Crystal & Space group & Case & Theory & Remark & Result & measured \\
\hline
Hf$_3$Ti$_2$SnB$_8$ & P3m1, trigonal & - & DFT (PBEsol) & - & average volume per atom 10.7 A^3/atom & - \\
henmilite (Ca2Cu[B(OH)4]2(OH)4) & P-1 & - & r²SCAN+U & - & maximum spin moment within an atomic sphere 0.69 μ_B & - \\
LiCdBO3 & P-1 & electrons & r²SCAN+SOC & - & maximum PF/τ at 300 K 2.9 ×10¹⁰ W/(m K² s); maximum PF/τ at 600 K 8.1 ×10¹⁰ W/(m K² s); maximum PF/τ at 900 K 15 ×10¹⁰ W/(m K² s) & - \\
Cu5SbTe2 & I4/mmm & on the lattice of Ni5SbTe2 & HSE06 hybrid DFT & - & electronic DOS in a window of about ±0.2 eV centered on the Fermi energy 0.292 states/eV per atom & - \\
Ag$_2$SiSe$_3$ & Cc, monoclinic & conduction-band electrons & r²SCAN+SOC & - & maximum PF/τ at 300 K 2.0 ×10¹⁰ W/(m K² s); maximum PF/τ at 600 K 5.3 ×10¹⁰ W/(m K² s); maximum PF/τ at 900 K 11 ×10¹⁰ W/(m K² s) & - \\
Pd$_6$Ge$_2$Si & P-62m, hexagonal & - & MACE-MPA-0 (machine-learned potential) & - & lowest q = 0 optical phonon frequency ν$_{opt}$ (minus sign if imaginary) 61.03 cm-1 & - \\
Sc3ZnN & Pm-3m & - & r2SCAN meta-GGA & metallic, and in good metals electrons carry most of the heat & bulk-to-shear modulus ratio 1.24; v$_l$ 7.49 km s⁻¹; S-wave velocity V$_S$ 4.67 km s⁻¹; average sound velocity 5.15 km s⁻¹; Debye temperature T$_D$ 598 K; minimum lattice thermal conductivity 1.4 W/m·K & - \\
LiCuZnSnS4 & I-4 & - & r²SCAN+rVV10 & - & net magnetic moment μ 0.00 μ_B/atom & - \\
Y$_2$Rh$_3$Ir$_3$B$_4$ & P2/m, monoclinic & - & r2SCAN meta-GGA & - & reflectivity for light of wavelength 450 nm 47 %; reflectivity for light of wavelength 550 nm 55 %; reflectivity for light of wavelength 633 nm 58 %; reflectivity for light of wavelength 650 nm 58 % & - \\
K$_2$AuAl$_3$Te$_6$ & C2/c, monoclinic & temperature: 300 & r2SCAN meta-GGA & - & r2SCAN Boltzmann-transport lattice thermal conductivity κ$_l$ along the best-conducting direction at 300 K 0.48 W/m·K; Tr(κ$_L$)/3 of the isotopically pure material at 300 K (BTE, r2SCAN functional) 0.38 W/m·K; 4ph scattering rate Γ$_{4ph}$ normalised by the total rate for heat-carrying modes at 300 K (BTE with r2SCAN force constants) 18.1 %; κ-weighted median phonon MFP (r2SCAN, BTE, 300 K) 23.5 nm; lattice thermal conductivity along the a axis at 300 K from the Boltzmann transport equation with r2SCAN 0.48 W/m·K; κ$_{ph}$(300 K) parallel to b from the Peierls–Boltzmann equation at the r²SCAN level 0.43 W/m·K & - \\
AgInSn2 & P4/mmm & Cd substituting for Ag, 1 in 9 & r²SCAN+SOC & doubtful: it includes the strain energy of another functional's geometry & substitution energy E$_{sub}$ -0.02 eV & - \\
Cs2PbBr3F & Immm & - & r²SCAN+rVV10 & - & electron effective mass along b 0.10 m_e; electron mass parallel to the a-axis 2.3 m_e; effective electron mass in the c direction 40 m_e & - \\
Mg2YAg & F-43m & (110) surface, 9.9 Å film & DFT (PBEsol) & - & electronic DOS in a window of about ±0.2 eV centered on the Fermi energy 0.748 states/eV per atom & - \\
AgCuF$_4$ & P2$_1$/c, monoclinic & - & r²SCAN+U & - & bulk elastic modulus 55 GPa & - \\
TlCrBrCl$_2$ & P4/mmm, tetragonal & - & r²SCAN+U+rVV10 & - & plasma frequency 2.35 eV; r.m.s. Fermi speed 5.67 ×10⁵ m/s; ρ·λ 53.0 ×10⁻¹⁶ Ω m²; min. plasma freq. 2.32 eV; max. plasma freq. 2.41 eV; ρλ product along the best axis 51.9 ×10⁻¹⁶ Ω m² & - \\
Cu$_2$MoSe$_4$ & I-42m, tetragonal & freestanding sheet, 4 layers thick & rVV10 & - & calculated smallest direct gap 1.122 eV & - \\
YIn4O6 & I4/mmm & spin-orbit: if heavy & linear response in r²SCAN & - & electron-phonon coupling constant λ 0.36 & - \\
Co$_2$Pd$_5$Pt$_4$ & P2/m, monoclinic & - & r2SCAN meta-GGA & - & size of the spin moment per cobalt atom with spin-orbit interaction included 2.29 μ_B; size of the spin moment per palladium atom with spin-orbit interaction included 0.26 μ_B; size of the spin moment per platinum atom with spin-orbit interaction included 0.40 μ_B; net spin magnetic moment including spin–orbit interaction 7.20 μB per formula unit & - \\
Cs$_4$K$_2$CuSi$_2$O$_8$ & P4$_2$/mnm, tetragonal & - & r²SCAN+U & - & average volume per atom 19.7 A^3/atom & volume 19.41 Å³/atom (diffraction) \\
Sr2AgAuO4 & C2/m & - & r2SCAN meta-GGA & - & root mean square displacement (RMSD) of Ag along the crystallographic a axis at 298 K 0.092 Å; rms vibrational amplitude of Ag in the b direction at 298 K 0.103 Å; root mean square atomic displacement (Ag, ∥ c, 298 K) 0.137 Å; root mean square displacement (RMSD) of Sr along the crystallographic a axis at 298 K 0.085 Å; rms vibrational amplitude of Sr in the b direction at 298 K 0.101 Å; root mean square atomic displacement (Sr, ∥ c, 298 K) 0.090 Å & - \\
bismuth scandium oxide & R3c, rhombohedral & O$_{\mathrm{i}}$ center, at the defect's most favorable μ limit & r²SCAN with HSE06 band edges & further charges may be stable & E$_{form}$ at the VBM (q = 0) 2.19 eV; E$_{form}$ at the VBM (q = -1) 4.08 eV; E$_{form}$ at the VBM (q = -2) 5.30 eV & - \\
chalcopyrite silver gallium diselenide & I-42d, tetragonal & H$_{\mathrm{i}}$ center & HSE06 hybrid DFT & - & (+1/-1) charge transition level above the VBM 1.31 eV; (+1/-1) charge transition level below the CBM 0.13 eV & - \\
I4$_1$/a ZrGeO$_4$(001)/Fm-3m CaTe(100) & - & - & r²SCAN+rVV10 & - & work of separation 0.660 J m-2; closest atomic contact across the interface 2.14 Å; interfacial dipole 0.137 eV & - \\
DyCuOSe & P4/nmm, tetragonal & - & r2SCAN meta-GGA & 4f levels left out & energy above the ground-state hull 10 meV per atom; crystallographic density D$_x$ 8.20 g/cm³ & - \\